Computed values

We ran r²SCAN on Li2In3 in P4/m, tetragonal and found that its mass density is 5.62 g cm⁻³, its cohesive energy of the solid is 2.35 eV/atom and its electronic density of states at the Fermi level N(EF) is 0.30 per eV per atom.

We ran GGA-PBEsol on Tl in P63/mmc and found that its electronic density of states near the Fermi level (within about 0.2 eV) is 0.424 states/eV per atom, its average electron speed at the Fermi level is 11.36 10⁵ m/s, its Hill-averaged shear modulus GH is 6.11 GPa, its aggregate Young's modulus Y (VRH) is 17.33 GPa, its elastic constant C11 is 38.39 GPa and its elastic constant C12 is 33.55 GPa. Measurements on it find a shear modulus of 2.8 GPa (hexagonal), a Young's modulus of 7.9 GPa (hcp, 298 K), a C11 of 40.8 GPa (single crystal, 300 K, ultrasonic pulse-echo) and a C12 of 35.4 GPa (hexagonal, single crystal, 298 K, adiabatic).

We ran GGA-PBE on Hf2Ir2Bi in P4/mbm, tetragonal and found that its total magnetic moment per atom is 0.00 μ_B/atom.

We ran GGA-PBE on BaPb3Se4 in Pm-3m, cubic and found that its polycrystalline shear wave velocity is 1.814 km s⁻¹ and its Debye temperature from elastic constants is 189.6 K.

When Li2CdGeSe4 in I-42m, tetragonal is calculated with DD-RSH-CAM with spin-orbit coupling, the calculated bandgap energy is 2.88 eV. Experimentally, Li2CdGeSe4 (Pna21) has a band gap of 2.5 eV (powder, diffuse reflectance).

We ran GGA-PBEsol on HfWRuC in P-6m2, hexagonal and found that its V/N is 13.6 Å³ per atom.

When KHgBi in P6_3/mmc, hexagonal is calculated with r²SCAN, the mass density is 6.70 g cm⁻³, the cohesive energy of the solid is 1.58 eV/atom and the electronic density of states at the Fermi level N(EF) is 0.07 per eV per atom.

We ran anisotropic Eliashberg theory in PBEsol on BaPdSi in P2_13, cubic and found that its superconducting critical temperature Tc (anisotropic Migdal–Eliashberg) is 0.0 K.

We ran r²SCAN on Ti2In3 in P4/m, tetragonal and found that its mass density is 7.41 g cm⁻³, its cohesive energy of the solid is 3.52 eV/atom and its electronic density of states at the Fermi level N(EF) is 0.618 per eV per atom.

When Gd4O3N2 in Cm, monoclinic is calculated with GGA-PBE, the total magnetic moment per atom is 0.00 μ_B/atom.

We ran r2SCAN+rVV10 on MgZnGe2Te4 in P3m1, trigonal and found that its V/N is 29.2 Å³ per atom.

When Li2Pt2B in Pbam is calculated with r²SCAN, the calculated bandgap energy is 0.00 eV.

We ran HSE06@PBE on defect chalcopyrite ZnGa2S4 in I-4, tetragonal and found that its calculated Eg^dir is 3.523 eV.

When CrReO4F2 in P1 is calculated with r2SCAN+U, the mass density is 5.69 g cm⁻³.

When CsNaMn2P2 in P4mm, tetragonal is calculated with r2SCAN+rVV10, the mass density is 3.76 g cm⁻³ and the cohesive energy of the solid is 3.31 eV/atom.

When SnSeS in P2_1/m, monoclinic (temperature: 600, doping: 20) is calculated with a constant relaxation time in r2SCAN with spin-orbit coupling, the constant-relaxation-time thermoelectric power for 10²⁰ electrons/cm³ at 600 K is -244 uV/K and the Seebeck coefficient at 600 K and a hole concentration of 10²⁰ cm⁻³ in the constant relaxation time approximation is 207 uV/K.